{"compound": "AlPOS3", "space_group": "P1", "method": "HSE06", "enthalpy of formation [eV/atom]": -1.13}
{"compound": "HfNi4Al3", "space_group": "P4/mmm", "system": "neutral Al antisite on the Hf site, 32-atom host supercell, chemical potentials taken from the elemental phases", "method": "MS0", "remark": "doubtful: it includes the strain energy of another functional's geometry", "formation enthalpy [eV]": -0.13}
{"compound": "Al2O3-Y2O3-SiO2-B2O3 glass (molar ratio 46.2:20.5:29.1:4.3)", "method": "r2SCAN+rVV10", "remark": "a learned potential made the glass", "harmonic phonon specific heat at 100 K [J/g·K]": 0.221, "harmonic phonon specific heat at 150 K [J/g·K]": 0.357, "harmonic phonon specific heat at 200 K [J/g·K]": 0.472, "harmonic phonon specific heat at 250 K [J/g·K]": 0.566, "harmonic phonon specific heat at 300 K [J/g·K]": 0.640, "harmonic phonon specific heat at 400 K [J/g·K]": 0.744}
{"compound": "V2MoSi2", "space_group": "P4/mbm", "method": "PBEsol", "single-crystal elastic constant C33 [GPa]": 281.5, "single-crystal elastic constant C44 [GPa]": 137.1, "ν (Hill average)": 0.266, "polycrystalline longitudinal sound velocity [km/s]": 7.632, "polycrystalline transverse sound velocity [km/s]": 4.307, "ΘD (elastic) [K]": 603.0}
{"compound": "Ta2CoP", "space_group": "P21/m", "method": "r2SCAN", "μ_0M_s [T]": 0.093, "spin polarization at the Fermi level [%]": 10}
{"compound": "lead metaantimonate", "space_group": "P-31m", "system": "P = 7.5 GPa", "method": "PBEsol", "volume [A^3/atom]": 13.6, "observed": "PbSb2O6 (P-31m) at ambient pressure: volume 14.49 Å³/atom (diffraction)"}
{"compound": "NbAs (101) (I4_1md) on a BPO4 (100) (I-4) substrate", "method": "r2SCAN+rVV10 with HSE06 band edges", "remark": "this method failed a lab check: a barrier's change between two metals on one substrate", "ΦBn [eV]": 3.13, "ΦBp [eV]": 6.50}
{"compound": "indium(III) oxide", "space_group": "R-3", "method": "r2SCAN+D3(BJ)-ATM", "total (electronic + ionic) dielectric constant": 11.2}
{"compound": "Mg3Zn5Ga2", "space_group": "C2/c", "method": "r2SCAN", "plasma energy ħω_p [eV]": 5.35, "√⟨v_F²⟩ [×10⁵ m/s]": 8.11, "λ × ρ0 [×10⁻¹⁶ Ω m²]": 15.0, "smallest principal plasma frequency [eV]": 4.67, "maximum plasma energy ħω_p [eV]": 5.93, "electrical resistivity times electron mean free path (ρ·λ) for transport along the best axis [×10⁻¹⁶ Ω m²]": 13.1}
{"compound": "Ag2Cr2RhS6", "space_group": "C2/m", "method": "r2SCAN", "remark": "may be too low, without LO-TO splitting", "maximum phonon frequency [1/cm]": 396}
{"compound": "CaY2ZrN4", "space_group": "P2/m", "method": "HSE06", "computed smallest valence-to-conduction band separation at the same k-point [eV]": 0.44, "computed band-gap energy (incl. SOC) [eV]": 0.43, "computed minimum direct band gap with spin-orbit coupling [eV]": 0.43}
{"compound": "Ag2HgGeTeSe3", "space_group": "Cm", "system": "n-type conduction", "method": "HSE06 with spin–orbit coupling", "thermopower S with 1e+18 carriers/cm³ at 600 K [μV K⁻¹]": -248, "thermopower S with 1e+19 carriers/cm³ at 600 K [μV K⁻¹]": -118}
{"compound": "monolayer PtTeSe stacked on monolayer MoSSe", "method": "r2SCAN+rVV10 with HSE06 band edges", "remark": "this method failed a lab check: barrier for holes", "valence band step from PtTeSe to MoSSe [eV]": -0.003}
{"compound": "monolayer TiS3 on Al(110)", "method": "r2SCAN+rVV10 with HSE06 band edges", "remark": "the sheet didn't stay whole; this method failed a lab check: a barrier's change between two contacts, against spectra", "ΦBn [eV]": 0.137, "ΦBp [eV]": 0.979}
{"compound": "Ti3NbAl4", "space_group": "C2", "method": "HSE06", "remark": "doubtful: the average over energy may be far from the value at the Fermi level itself, and can even change the other way", "mean density of states in a window of roughly ±0.2 eV centred on EF [states/eV per atom]": 0.527}
{"compound": "C41H35FeNP2", "space_group": "P1", "method": "r2SCAN+rVV10", "m*_DOS (electrons) [m_e]": 7.5, "effective density of states in the conduction band at 300 K [cm⁻³]": 5.1e+20, "ΔE to next CB [eV]": 0.01, "mh* [m_e]": 25, "density of states effective mass of holes [m_e]": 11, "valence-band effective DOS at 300 K [cm⁻³]": 8.9e+20}